Computed values

Cr3Ni [Cmmm] by DFT-r2SCAN → N_3d(E_F) of Cr in states/(eV·Cr atom) 0.44, N_3d(E_F) of Ni in states/(eV·Ni atom) 1.07
ZrPdGe [Pnma, no. 62] by HSE06+SOC → 300 K thermoelectric power (TEP) without doping -16 μV/K, 600 K thermoelectric power (TEP) without doping -18 μV/K, 900 K thermoelectric power (TEP) without doping -18 μV/K
MnNi2 [C2/m, no. 12] by DFT-r2SCAN → N_3d(E_F) of Mn in states/(eV·Mn atom) 0.23, N_3d(E_F) of Ni in states/(eV·Ni atom) 0.46
1L bismuth selenide in contact with rhodium ditelluride by r²SCAN+rVV10 → work of adhesion W_adh for rigid separation 0.319 J m-2, interfacial separation d_int 3.15 angstrom, WF of the contact 5.19 eV
Si3N4 glass, barium at the silicon position (Ba_Si) by DFT-HSE06 (remark: this method missed its lab check in oxides; a learned potential made the glass; only 2 of 6 sites gave a value) → site-to-site standard deviation of the vertical transition level (-2 → -1) relative to the valence band maximum 0.23 eV
BaSrSn [F-43m] by DFT-r2SCAN → Pugh ratio (K/G) 1.80, compressional wave velocity 3.19 km/s, transverse speed of sound 1.80 km/s, mean sound speed 2.00 km/s, T_D 166 K, minimum lattice thermal conductivity 0.29 W m-1 K-1
ThFeAsN [P4/nmm], at 300 K by DFT-r2SCAN → lattice contribution to the thermal conductivity 14 W m-1 K-1, lattice thermal conductivity κ_pure of isotopically pure material 14 W m-1 K-1, κ_L at 100 nm grain size 8.6 W m-1 K-1, thermal diffusivity due to phonons 7.2 mm²/s, heat capacity at constant volume (C_v) 2.01 MJ/(m³ K), anharmonic phonon linewidth as a percentage of phonon frequency (weighted by heat capacity) 0.84
α-dilithium oxide by DFT-r2SCAN → mean atomic volume 8.0 Å^3/atom; vs experiment: volume = 8.22 Å³/atom (diffraction)
Li2BeSiTe4 [I-4, no. 82], under 2 GPa by DFT-PBEsol → lowest Γ-point phonon frequency excluding acoustic modes (imaginary reported as negative) 43.58 cm⁻¹, average electronic part of the relative permittivity 7.406, zero-frequency electronic refractive index (directional average) 2.721, birefringence Δn (n_e − n_o) 0.063
Rh7B3 [P63mc, no. 186] by DFT-r2SCAN → plasma frequency ω_p 2.48 eV, r.m.s. Fermi speed 1.68 ×10⁵ m/s, product of resistivity and mean free path 14.5 ×10⁻¹⁶ Ω m², minimum plasma frequency 2.48 eV, maximum plasma frequency 2.48 eV, ρλ product along the best axis 14.0 ×10⁻¹⁶ Ω m²
TeS [P1, no. 1] by r²SCAN+rVV10 → m* of holes at 30° from the normal to (001) 0.19 m₀, effective mass of holes at 28° to the a-axis 0.63 m₀, effective mass of holes at 11° to the ac-plane normal 1.6 m₀
amorphous Si63Ca37 oxynitride with 40% N by DFT-r2SCAN (remark: a learned potential made the glass) → low-frequency dielectric constant 9.677
La2Ru2GeSi [P4mm, no. 99] by DFT-r2SCAN → ρ_0 × λ (∥ c) 12.75 10⁻¹⁶ Ω m²
InGaSb2 [R-3m] by DFT-PBEsol (remark: without LO-TO splitting) → ω_max(Γ) 121 cm⁻¹
Ag2Au6GaSb [C2, no. 5] by DFT-PBEsol → DOS near E_F (about ±0.2 eV) 0.287 states/eV per atom
Hf5S6Se4 [C2/m], sheet, 1 layer by r²SCAN+D3(BJ) → cleaving energy 0.33 J m-2
NiPt4Cu [P4/mmm, no. 123] by DFT-r2SCAN → N_3d(E_F) of Ni in states/(eV·Ni atom) 0.70, N_5d(E_F) of Pt in states/(eV·Pt atom) 0.62, N_3d(E_F) of Cu in states/(eV·Cu atom) 0.31
WMoRhPt [Pmmm] by DFT-r2SCAN → electronic density of states at the Fermi level N(E_F) 0.62 per eV per atom
Sr2CdZn4Sn3 [P-4m2, no. 115] by DFT-r2SCAN → plasma frequency ω_p 4.15 eV, r.m.s. Fermi speed 7.57 ×10⁵ m/s, product of resistivity and mean free path 23.4 ×10⁻¹⁶ Ω m², minimum plasma frequency 1.93 eV, maximum plasma frequency 4.89 eV, ρλ product along the best axis 17.3 ×10⁻¹⁶ Ω m²
trigonal elemental selenium [P3121, no. 152], +1.6% equibiaxial strain in (11-20), other strain components zero by rev-vdW-DF2 → computed band gap 0.44 eV; vs experiment: unstrained Se (P3121): band gap = 1.74 eV
Y6Zn5Ga [Cmmm, no. 65] by DFT-r2SCAN → computed band gap 0.00 eV
Ba2Bi2O2Se3 [C2/m, no. 12] by r²SCAN+rVV10 (remark: without LO-TO splitting) → ω_max(Γ) 545 cm⁻¹
K6PdPt(HSO3)2(SO3)2Cl4 [P1, no. 1] by DFT-r2SCAN → computed minimum direct band gap 2.80 eV
Fr2Ga2As2Se [C2/m] by r²SCAN+SOC → energy separation of the spin-split valence bands 0.00 meV, spin-splitting coefficient α_VB 0.00 eV Å, conduction-band spin splitting 0.00 meV, conduction band spin splitting parameter α_c 0.00 eV Å
BPS4 (boron thiophosphate) [I222, no. 23], (011) surface plane, terminated by S over S and BP by r²SCAN+rVV10 → surface formation energy 0.13 J m-2
HfO glass (atomic ratio Hf:O = 33.3:66.7), lutetium at the hafnium position (Lu_Hf), site-to-site average by DFT-r2SCAN (remark: the same calculation in HSE06 failed its lab check; a learned potential made the glass) → acceptor ionization energy (0/-) 0.31 eV
TeSO4 [Cc] by r²SCAN+rVV10 → D_calc 4.29 g/cc, ΔE vs. competing phases 88 meV/atom, E_coh 3.94 eV atom⁻¹
ZnCrN2 [Pna21, no. 33], T = 300 K by DFT-r2SCAN → lattice contribution to the thermal conductivity 32 W m-1 K-1, lattice thermal conductivity κ_pure of isotopically pure material 33 W m-1 K-1, κ_L at 100 nm grain size 11 W m-1 K-1, thermal diffusivity due to phonons 11 mm²/s, heat capacity at constant volume (C_v) 2.76 MJ/(m³ K), anharmonic phonon linewidth as a percentage of phonon frequency (weighted by heat capacity) 1.2
Mg3BN3 (magnesium boronitride) [P4/mmm, no. 123] by DFT (LDA) (remark: doubtful: it includes the strain energy of another functional's geometry) → E_form -1.06 eV atom⁻¹
Mn3B4 [Immm], +2% biaxial strain in the (010) plane by DFT-PBEsol → DOS near E_F (about ±0.2 eV) 0.628 states/eV per atom, electron spin polarization in an energy window around E_F 19.49 %, highest spin magnetic moment among all atomic sites 1.800 μ_B, strain energy 9.215 meV/atom, mean in-plane stress (negative in compression) 9.598 GPa; vs experiment: unstrained Mn3B4 (orthorhombic, Immm): ordered moment = 0.44 μB (for Mn, 4.2 K, Mn II site)
C8H9F8N4NiSb [P4/nmm, no. 129] by r²SCAN+rVV10 → number of 2p electrons per fluorine atom in filled states 5.6, normalized first moment of the occupied F 2p projected density of states about the VBM -4.67 eV
Cs2MoO2S2 [C2/c, no. 15] by r²SCAN+rVV10 shifted to the HSE06 gap → energy at which direct absorption first reaches 1 per micrometre 3.26 eV, computed blueshift of the absorption onset from the bandgap 0.19 eV, energy at which direct absorption first reaches 10 per micrometre 3.32 eV, direct-transition absorption coefficient α(589 nm) 0.00 per μm, ideal solar cell efficiency η (thickness L = 0.5 μm, direct absorption) 2.3 %